First-principles data

Formula	Symmetry	System	Method	Remark	Result	lab value
V₄WMo₄	I4/mmm, tetragonal	-	DFT-r2SCAN	-	volume 14 Å³ per atom	-
Na₃Pd₂₀P₆(111) surface	Fm3̄m, cubic	-	DFT-r2SCAN	-	surface energy 1.2 J/m²	-
NiTa₂O₆ (nickel tantalate)	Cmmm, orthorhombic	-	DFT-r2SCAN	not the ground state	volume 11 Å³ per atom	NiTa2O6 (P42/mnm): volume = 11.33 Å³/atom (diffraction)
Al₅GaPN₂Sb₃	Cm, monoclinic	-	DFT-r2SCAN	-	volume 20 Å³ per atom	-
Fe₃CoNi₂	Cmmm, orthorhombic	-	r²SCAN+SOC	-	orbital moments (spins along c, Co) 0.065 μB; orbital moments (spins along b, Co) 0.059 μB	-
Sn4AtI7	Cm	-	DFT-r2SCAN	-	calculated band gap 1.9 eV	-
Ba₂SbO₂SI	P2₁/m, monoclinic	-	r²SCAN+rVV10	-	energy above hull 0.0 meV/atom; cohesive energy 4.72 eV/atom; density 5.21 g/cm³; formation energy with spin-orbit coupling -2.216 eV/atom	-
fluorite calcium difluoride	-	pair made of the Ca vacancy and Na incorporated on the Ca sublattice	DFT-HSE06	the host may rearrange around Na_Ca–v_Ca(0); the host may rearrange around v_Ca(0)	binding energy (positive if they attract) (between neutral defects) 0.99 eV	-
YAgP₂S₆	P3̄1c, trigonal	-	DFT-HSE06	-	calculated band gap 3.1 eV	-
Y₄Pd₁₅Sn	P4/mmm, tetragonal	-	DFT-r2SCAN	-	field gradient Vzz (Sn) -2.53 ×10²¹ V/m²; field gradient's asymmetry (Sn) 0.00	-
Ba₃InSe₄Br	I4/mcm, tetragonal	Mg incorporated on the In sublattice	r²SCAN+rVV10 with HSE06 band edges	-	unpaired electrons (charge +1) 0.00; unpaired electrons (charge 0) 1; unpaired electrons (charge -1) 0.00	-
Mn₃Pd₁₂Ga	P4/mmm, tetragonal	-	DFT-r2SCAN	-	net magnetic moment 0.9 μB per atom	-
TiV₂Si₂	P4/mbm, tetragonal	-	DFT-r2SCAN	-	resistivity from phonons at 300 K (in the basal plane) 55.18 μΩ cm; resistivity from phonons at 300 K (along c) 31.56 μΩ cm; electron-phonon coupling constant λ 0.235; electrons' mean free path at 300 K 7.278 nm	-
CsNaHg₂F₈	P1̄, triclinic	-	r²SCAN shifted to the HSE06 gap	-	calculated onset above band gap 0.11 eV; onset of direct absorption at 10 per μm 2.37 eV; direct absorption at 589 nm 0.00 per μm; efficiency of an ideal solar cell 0.5 μm thick by direct absorption 3.4 %	-
Cr₂Rh₃Pt₄(001) surface	C2/m, monoclinic	22.9 Å thin film	DFT-r2SCAN	not the ground state; doubtful	net magnetic moment 0.4 μB per atom	-
Al₄N₃P	Cmc2₁, orthorhombic	neutral N vacancy (site 2 of 2), simulation box of 48 atoms	DFT-PBEsol	-	net spin moment of the cell 1 μB; largest spin moment on one atom 0.050 μB	-
Ca3Pd9AuB2	P-3m1	-	DFT-r2SCAN	-	nearest neighbours (Pd–B) 2.03 Å; nearest neighbours (Pd–Au) 2.69 Å; nearest neighbours (Ca–Pd) 2.88 Å	-
SrCo(AsO₄)(OH)	P2₁2₁2₁, orthorhombic	-	r²SCAN+U	-	largest spin moment within a sphere 2.55 μB; mean spin splitting in the top 1 eV of filled states 0.007 eV; mean spin splitting in the bottom 1 eV of empty states 0.025 eV; best other order less best altermagnet 0.1 meV per magnetic atom	-
Ta₂Nb	I4/mmm, tetragonal	-	DFT (LDA)	-	bulk modulus 210 GPa	-
Y₃In₄	Immm, orthorhombic	-	DFT-r2SCAN	-	states at the Fermi level 0.50 per eV per atom	-
NaAsF6	Fm-3m	-	r²SCAN shifted to the HSE06 gap	-	refractive index at long wavelengths 1.32; electronic permittivity 1.73; refractive index at 589 nm 1.32; Abbe number 100; onset of direct absorption at 1 per μm 8.96 eV; calculated onset above band gap 0.84 eV	-
LiThAlSi₂	I4̄m2, tetragonal	-	DFT-r2SCAN	-	interband ε2 (3 eV) 16; interband ε2 (5 eV) 8.4	-
Li3B5O8(OH)2	P41212	-	DFT-r2SCAN	-	bulk modulus 77 GPa	-
SrCd₂As₂	P3̄m1, trigonal	-	r²SCAN+rVV10	-	hole mass (in the ab plane) 0.29 m_e; hole mass (along c) 0.63 m_e	-